{"compound": "rhombohedral InGaN2", "space_group": "No. 160", "system": "under uniaxial strain of -0.5% in the [0001] direction", "method": "GGA-PBEsol", "transverse speed of sound in a polycrystal [km/s]": 3.245, "elastic Debye temperature [K]": 455.6}
{"compound": "orthorhombic CdAlCrS4", "space_group": "No. 74", "method": "r2SCAN+rVV10", "transverse speed of sound in a polycrystal [km/s]": 3.006, "elastic Debye temperature [K]": 374.3}
{"compound": "cubic ZnHg3Te4", "space_group": "No. 215", "method": "GGA-PBEsol", "transverse speed of sound in a polycrystal [km/s]": 1.454, "elastic Debye temperature [K]": 151.8}
{"compound": "orthorhombic VPd2", "space_group": "No. 71", "method": "GGA-PBEsol", "transverse speed of sound in a polycrystal [km/s]": 2.951, "elastic Debye temperature [K]": 409.7}
{"compound": "orthorhombic In2SeS", "space_group": "No. 31", "method": "r2SCAN+D3(BJ)-ATM", "transverse speed of sound in a polycrystal [km/s]": 1.890, "elastic Debye temperature [K]": 211.7}
{"compound": "ScGaAl2N4", "space_group": "P4mm", "system": "+1% uniaxial strain along [001]", "method": "GGA-PBEsol", "transverse speed of sound in a polycrystal [km/s]": 5.839, "elastic Debye temperature [K]": 907.9}
{"compound": "K4ClF3", "space_group": "Pm-3m", "method": "GGA-PBEsol", "transverse speed of sound in a polycrystal [km/s]": 2.508, "elastic Debye temperature [K]": 295.0}
{"compound": "CuAu-ordered GaAlAs2", "system": "under uniaxial strain of -2.4% in the [001] direction", "method": "GGA-PBEsol", "transverse speed of sound in a polycrystal [km/s]": 3.012, "elastic Debye temperature [K]": 352.8}
{"compound": "Y4SeS3", "space_group": "Pm-3m", "method": "PET-OMAD-S (machine-learned potential)", "transverse speed of sound in a polycrystal [km/s]": 2.605, "elastic Debye temperature [K]": 315.1}
{"compound": "TaNb3C4", "space_group": "Pm-3m", "method": "PET-OMAD-S (machine-learned potential)", "transverse speed of sound in a polycrystal [km/s]": 3.793, "elastic Debye temperature [K]": 566.2}
{"compound": "Zn2SeS", "space_group": "P-4m2", "method": "GGA-PBEsol", "transverse speed of sound in a polycrystal [km/s]": 2.552, "elastic Debye temperature [K]": 309.1}
{"compound": "monoclinic HfSnS4", "space_group": "No. 4", "method": "GGA-PBEsol", "transverse speed of sound in a polycrystal [km/s]": 2.312, "elastic Debye temperature [K]": 279.2}
{"compound": "MgZnSSe", "space_group": "P3m1", "system": "-0.5% biaxial strain in the (0001) plane", "method": "GGA-PBEsol", "transverse speed of sound in a polycrystal [km/s]": 2.377, "elastic Debye temperature [K]": 282.6}
{"compound": "monoclinic Cu3InGa2O6", "space_group": "No. 12", "method": "GGA-PBEsol", "transverse speed of sound in a polycrystal [km/s]": 2.873, "elastic Debye temperature [K]": 422.3}
{"compound": "cubic Na4I3Br", "space_group": "No. 221", "method": "DFT-LDA", "transverse speed of sound in a polycrystal [km/s]": 1.696, "elastic Debye temperature [K]": 182.8}
{"compound": "Mg3BiSb", "space_group": "C2/m", "method": "GGA-PBEsol", "transverse speed of sound in a polycrystal [km/s]": 1.871, "elastic Debye temperature [K]": 208.7}
{"compound": "MgZnIn4S8", "space_group": "F-43m", "method": "SevenNet-0 (machine-learned potential)", "transverse speed of sound in a polycrystal [km/s]": 2.125, "elastic Debye temperature [K]": 252.0}
{"compound": "cubic Sn3PbTe4", "space_group": "No. 221", "method": "GGA-PBE", "transverse speed of sound in a polycrystal [km/s]": 2.000, "elastic Debye temperature [K]": 204.8}
{"compound": "alpha-germanium(II) telluride", "space_group": "No. 160", "system": "(0001) biaxial strain, ε = +0.8%", "method": "GGA-PBEsol", "transverse speed of sound in a polycrystal [km/s]": 2.198, "elastic Debye temperature [K]": 242.8, "measured": "unstrained GeTe (R3m): transverse speed of sound 1.8 km/s (polycrystal, resonant ultrasound spectroscopy); unstrained GeTe (rhombohedral, R3m): Debye temperature 215.3 K (ceramic, 300 K, from elastic constants, derived from ultrasonic sound velocities)"}
{"compound": "cubic Ca3PbSe4", "space_group": "No. 221", "method": "PET-OMAD-S (machine-learned potential)", "transverse speed of sound in a polycrystal [km/s]": 2.391, "elastic Debye temperature [K]": 266.4}